Simulation summary

Within hybrid DFT (HSE06), C6H9Br2IN2 in P-1, No. 2 is found to have a calculated band gap of 3.00 eV.

half-Heusler LiMgP in F-43m, No. 216 was studied in hybrid DFT (HSE06), where its calculated band gap equals 2.16 eV. In the lab, LiMgP (F-43m) shows a band gap of 2.3 eV (cubic MgAgAs type (C1b, half-Heusler), powder, 300 K, UV-Vis diffuse reflectance).

MnCo2Ru in P4/mmm was studied in DFT (r2SCAN), where its calculated band gap equals 0.00 eV.

Li16 Ni1 S32 Tl15 Zn16 in P1, No. 1 was studied in r2SCANh, where its calculated band gap equals 2.13 eV.

Ca3 In2 Pd2 in Pbcm, No. 57 was studied in DFT (r2SCAN), where its calculated band gap equals 0.00 eV.

Within hybrid DFT (HSE06), Co2O3 in Ia-3 is found to have a calculated band gap of 2.82 eV. Experimentally, Co2O3 (phase not stated) has a band gap of 1.8 eV (approximate value).

Within DFT (r2SCAN), In1 N4 Sc1 Y2 in Pmmm, No. 47 is found to have a calculated band gap of 1.12 eV.

Gd1 Li2 Nb20 O32 Sc1 in P1, No. 1 was studied in hybrid DFT (HSE06), where its calculated band gap equals 1.04 eV.